Simulation summary

| Compound | Symmetry | System | Theory | Remark | V/N [Å³ per atom] | experiment |
|---|---|---|---|---|---|---|
| Ac1 Cs1 O2 | No. 166 | - | r²SCAN | - | 23 | - |
| Ba2 Bi1 O6 Tl1 | No. 12 | - | r²SCAN | - | 16 | - |
| Co1 Pd2 Zn1 | No. 99 | -0.75% biaxial strain in the (001) plane | r²SCAN | - | 13 | - |
| Os4 Sn1 Ta2 Zn1 | No. 123 | - | HSE | - | 15 | - |
| Dy3CS2 | Immm | - | r²SCAN | - | 20 | - |
| rock salt scandium monoantimonide | - | no spin | r²SCAN+rVV10 | - | 25 | ScSb (Fm-3m): volume = 24.87 Å³/atom (diffraction) |
| rutile germanium(IV) oxide | - | - | vdW-DF-C09 | - | 10 | volume = 9.20 Å³/atom (diffraction) |
| Al1 Mn2 O9 Sr3 | No. 164 | - | r²SCAN+U | - | 11 | - |
| Al1 H3 Rb3 Sb3 Sc2 | No. 146 | - | HISS+SOC | - | 30 | - |
| Ti2MnPd9 | P4/mmm | - | r²SCAN | - | 15 | - |
| ordered Co2Ga0.5Al0.5Sn | No. 47 | - | HSE | doubtful | 13 | - |
| TiAu4Zn3 | P4/mmm | - | r²SCAN | - | 16 | - |
| Ga1 Mo1 O6 Pa1 | No. 102 | - | r²SCAN | - | 12 | - |
| Al4NAs3 | Amm2 | at 4 GPa | GGA-PBEsol | - | 18 | - |
| Ce1 Cu1 Li1 S3 | No. 11 | - | r²SCAN | - | 19 | - |
| Au2 Ge4 Rh2 Sr3 | No. 71 | - | r²SCAN | - | 22 | - |
| Ag1 Ba2 O6 Pt1 | No. 87 | - | r²SCAN | - | 14 | - |
| Ni2 Pd1 Pt1 Sn2 | No. 99 | - | r²SCAN | - | 16 | - |
| Ra2Ba3SrSe6 | Cm | - | HSE | - | 37 | - |
| Nb2FeIr3 | Cmmm | - | r²SCAN | - | 15 | - |
| Ge1 In1 La1 N2 O2 | No. 156 | - | HSE | - | 16 | - |
| ScTaO4 (scandium orthotantalate) | No. 15 | - | HSE | - | 11 | - |
| Mg2 Pb1 Sc1 | No. 123 | - | GGA-PBEsol | - | 22 | - |
| Ga1 O4 Tc1 | No. 109 | - | r²SCAN | - | 10 | - |